{"compound": "NaNO₃", "space_group": "P1̄", "method": "r²SCAN", "density [g/cm³]": 2.22, "cohesive energy [eV/atom]": 3.85, "measured": "NaNO3 (R-3c): cohesive energy = 1795.4 kJ/mol (298 K); NaNO3 (nitratite, R-3c): density = 2.29 g/cm³"}
{"compound": "MoSeTe", "system": "sheet, two layers, turned 180°, Te over Se", "method": "vdW-DF", "remark": "doubtful", "ionization potential [eV]": 5.73}
{"compound": "YScGaN3", "space_group": "P3m1", "system": "on the lattice of YScInN3", "method": "DFT-LDA", "mean electron effective mass [electron masses]": 0.38}
{"compound": "Zr₃Ru", "space_group": "P4/mmm", "method": "r²SCAN", "net magnetic moment [μB per atom]": 0.00}
{"compound": "ZrSeS", "space_group": "P3m1", "method": "r²SCAN", "density [g/cm³]": 4.40, "energy above competing phases [meV/atom]": 0, "cohesive energy [eV/atom]": 5.41}
{"compound": "IrBe3", "space_group": "I4/mmm", "method": "GGA-PBEsol", "density [g/cm³]": 9.56, "states at Fermi level [per eV per atom]": 0.26}
{"compound": "PbSeO₃", "space_group": "P2₁/m", "method": "rev-vdW-DF2", "density [g/cm³]": 6.94, "energy above competing phases [meV/atom]": -58, "measured": "density = 7.12 g/cm³ (molybdomenite, monoclinic, X-ray density)"}
{"compound": "SO₃", "space_group": "Cc", "method": "r²SCAN", "Debye mean of the sound speeds [km/s]": 1.73, "highest sound speed in any direction [km/s]": 5.93, "lowest sound speed in any direction [km/s]": 0.97, "acoustic impedance of a polycrystal [MRayl]": 7.4, "least lattice thermal conductivity at 300 K by Cahill's model [W/(m K)]": 0.62}
{"compound": "V₂H", "space_group": "P4₂/nnm", "system": "temperature: 800", "method": "PET-MAD", "mean linear thermal expansion from 300 K to 800 K in dynamics under a universal potential [10⁻⁶/K]": 8.7, "largest less least expansion among the cell's axes, from 300 K to 800 K, in dynamics under a universal potential [10⁻⁶/K]": 3.2}
{"compound": "KZnP", "space_group": "P6₃/mmc", "method": "GGA-PBEsol", "density [g/cm³]": 3.159, "mean distance to the nearest neighbour [Å]": 2.700, "lattice constant a [Å]": 4.042, "lattice constant c [Å]": 10.06, "mean distance from the P site to its 3 nearest neighbours [Å]": 2.334, "measured": "a = 4.09, c = 10.14 Å (diffraction)"}
{"compound": "KMo₂TcTe₃", "space_group": "P2₁/m", "method": "r2SCAN+rVV10", "density [g/cm³]": 6.51, "energy above competing phases [meV/atom]": 26, "cohesive energy [eV/atom]": 4.39, "states at Fermi level [per eV per atom]": 0.53}
{"compound": "TiCoBi", "space_group": "F4̄3m", "method": "PET-OMat-S+D3(BJ) (machine-learned potential)", "formation energy [eV per atom]": -0.32}
{"compound": "RbBF4", "space_group": "P4/n", "system": "gap: HSE06", "method": "the Bethe-Salpeter equation (on r2SCAN's bands, from HSE06's gap)", "photon energy of the first bright exciton (counted from HSE06's gap) [eV]": 9.16}
{"compound": "BaFe4O5", "space_group": "Immm", "method": "r2SCAN+U", "density [g/cm³]": 5.99, "energy above competing phases [meV/atom]": 101}
{"compound": "CaHfS₃", "space_group": "Pnma", "method": "r2SCAN+D3", "volume [Å³ per atom]": 21.5}
{"compound": "CaFe2P4", "space_group": "I4/mmm", "system": "no spin", "method": "r²SCAN", "density [g/cm³]": 4.08, "cohesive energy [eV/atom]": 4.11, "states at Fermi level [per eV per atom]": 0.474}